According to PBE0, rutile SnO₂ in P4₂/mnm, no. 136 (remark: the highest of several in any direction) has a LO phonon at Γ of 756 cm⁻¹.
According to r2SCAN+U, HfV2F8 in C2/m (at 300 K) has a lattice thermal conductivity (a) of 3.8 W/(m K), a lattice thermal conductivity (b) of 6.1 W/(m K) and a lattice thermal conductivity (c) of 5.0 W/(m K).
At the DFT-r2SCAN level, Ag1 Mn2 S4 in P2/m, no. 10 shows a site moments (Ag) of -0.06 μB.
According to DFT-PBEsol, eskolaite (Cr₂O₃) (temperature: 300, grain: 20) has a share of the heat-carrying phonons' scattering that is by four-phonon collisions at 300 K by the Boltzmann equation in PBEsol of 2.4 % and a free path beyond which half of the heat is carried at 300 K by the Boltzmann equation in PBEsol of 55.3 nm.
At the DFT-r2SCAN level, Ir1 Ru3 V2 in P2/m, no. 10 shows an elastic constant (C11) of 496 GPa, an elastic constant (C12) of 205 GPa, an elastic constant (C13) of 193 GPa, an elastic constant (C22) of 434 GPa, an elastic constant (C23) of 221 GPa and an elastic constant (C33) of 521 GPa.
According to DFT-r2SCAN, TaVRhIr in I-4m2 has a sizes of spin moments (with spin-orbit coupling, V) of 1.46 μB.
According to r2SCAN+rVV10, Ba2 Se5 Sn1 Te1 in Cmc2₁, no. 36 has a states at the Fermi level per eV per atom of its element (Ba 5d) of 0.029, a states at the Fermi level per eV per atom of its element (Sn 5s) of 0.13, a states at the Fermi level per eV per atom of its element (Sn 5p) of 0.12, a states at the Fermi level per eV per atom of its element (Te 5s) of 0.008, a states at the Fermi level per eV per atom of its element (Te 5p) of 0.24 and a states at the Fermi level per eV per atom of its element (Se 4p) of 0.090.
At the DFT-r2SCAN level, As2 O8 Pd3 in P1̄, no. 2 shows an elastic constant (C11) of 107 GPa, an elastic constant (C12) of 45.6 GPa, an elastic constant (C13) of 60.1 GPa, an elastic constant (C22) of 107 GPa, an elastic constant (C23) of 30.8 GPa and an elastic constant (C33) of 122 GPa.
At the r2SCAN+rVV10 level, ordered Ba₀.₅Sr₀.₅Te in P4/mmm, no. 123 (evaluated at temperature T = 600 K) shows a cubic forces at classical thermal displacements percent of harmonic of 28, a four phonon percent of heat carrying phonons scattering of 25 and a tunnelling percent of conductivity of 4.
At the DFT-r2SCAN level, ScHf5Zr3 in P63/mcm shows a nearest neighbours (Hf–Zr) of 2.82 Å, a nearest neighbours (Hf–Hf) of 3.12 Å and a nearest neighbours (Sc–Sc) of 3.12 Å.
At the DFT-r2SCAN level, LaPt2Al2 in I4/mmm shows an electrons per atom (filled shells, Al 3p) of 2.1 and a band centre from the Fermi level (filled shells, Al 3p) of -3.68 eV.
At the r2SCAN with the coupling to phonons level, O4 Sc2 Y1 in Cmcm, no. 63 shows a Sommerfeld coefficient γ in r2SCAN of 3.23 mJ/(mol K²).
According to r2SCAN+DMFT at 600 K with a fixed double counting, NiTaN2 in C2/m (double counting: fixed, bands: r2scan, kelvin: 600) has a magnetic ions' share of the states at the poorer edge of the gap by DMFT, taken as 0 if there is no gap or a wide band sets it of 0.00 %.
At the DFT-r2SCAN level, F1 Nb1 O1 in R3̄, no. 148 shows a formation energy of -2.77 eV per atom.
According to DFT-r2SCAN, CaO2 in Pna21 has a shear modulus of 50.7 GPa, a Young's modulus of 130 GPa, a Poisson ratio of 0.28, a density of 3.22 g/cm³, a hydrostatic bulk modulus of 101 GPa and a universal anisotropy index of 0.18. Experiment gives CaO2 (I4/mmm) a density of 3.23 g/cm³.
At the DFT-HSE06 level, CaZrP2 in R-3m shows a calculated band gap of 0.00 eV.
At the r2SCAN+rVV10 shifted to the HSE06 gap level, Au1 Po1 Rb1 in Pmma, no. 51 shows a refractive index at 589 nm (along a) of 4.16, a refractive index at 589 nm (along b) of 2.24 and a refractive index at 589 nm (along c) of 4.42.
At the HSEsol level, K2 O3 Si1 in P2₁/c, no. 14 shows a volume of 16.4 Å³ per atom. In the lab, it shows a volume of 16.80 Å³/atom (diffraction).
According to rev-vdW-DF2, the (110) surface plane of Hf1 N3 Y2 in I4/mmm, no. 139 (9.5 Å thick film) has a density of states within about 0.2 eV of the Fermi level of 0.199 states/eV per atom.
At the vdW-DF2 level, Sr in Fm3̄m, no. 225 shows a bulk modulus of 12 GPa. As measured, it has a bulk modulus of 11.6 GPa (fcc).
According to DFT-r2SCAN, Ga3 N3 Ta2 V4 in C2/c, no. 15 has a formation energy of -0.82 eV per atom.
At the DFT-r2SCAN level, the (110) surface plane of wurtzite-derived Mg₂SbN₃ in Cmc2₁, no. 36 (5.1 Å thick film) shows a surface energy of 1.78 J/m².
At the MACE-MPA-0 (machine-learned potential) level, Hg4 Se5 Sn1 in I4̄, no. 82 shows a volume of 32.8 Å³ per atom.
At the DFT-r2SCAN level, Ge2 Ta1 Ti3 in I4mm, no. 107 shows a lowest optical phonon at the zone centre (negative if imaginary) of 107.3 cm⁻¹.
At the r2SCAN+D4 level, zinc-blende AlAs in F-43m shows a longitudinal speed of sound of 6.08 km/s, a transverse speed of sound of 3.48 km/s and a Debye temperature of 404 K. When it is measured, the longitudinal speed of sound is 5.7 km/s (approximate, derived from GaAs/AlAs superlattice line frequencies with elastic model, along growth axis, Raman folded acoustic phonons) and the Debye temperature is 417 K (cubic, 300 K).
At the r2SCAN+rVV10 with HSE06 band edges level, a Ca vacancy in As6 Ca8 Sr1 in R3̄, no. 148 (Wyckoff 6c, x = 0, y = 0, z = 0.33, in the chemical potential limit that most favors the defect) shows a formation energy with Fermi level in mid gap of 0.99 eV.
At the PET-OMat-S (machine-learned potential) level, VPt in P4/mmm (remark: without LO-TO splitting) shows a highest zone-center phonon frequency of 215 cm⁻¹.
At the r2SCAN+rVV10 level, the (001) surface plane of Cd2 Hg1 Mg1 Se4 in I4̄2m, no. 121 (terminated by a half layer of Cd, with 2 Se beneath, from the bulk band edges) shows a surface ionization energy of 5.74 eV.
At the DFT-r2SCAN level, Cs1 F8 I1 in P4/nmm, no. 129 shows a formation energy of -1.81 eV per atom.
According to r2SCAN+rVV10, C₈H₆FKO₃ in P2₁/c, no. 14 has an electron mass (along b) of 2.2 m_e and an electron mass (along c) of 2.3 m_e.
According to DFT-r2SCAN, Pd1 Si3 Y2 in Fmmm, no. 69 has a resistivity times mean free path along worst axis of 24.0 ×10⁻¹⁶ Ω m².
At the DFT-PBEsol level, O3 Ti1 Zn1 in P1̄, no. 2 ((001) in-plane biaxial strain of +2%, no out-of-plane cell relaxation) shows a static dielectric constant of 36.9. Measurements on unstrained O3 Ti1 Zn1 (ilmenite, R-3) find a static permittivity of 19 (ceramic, microwave, 10 GHz).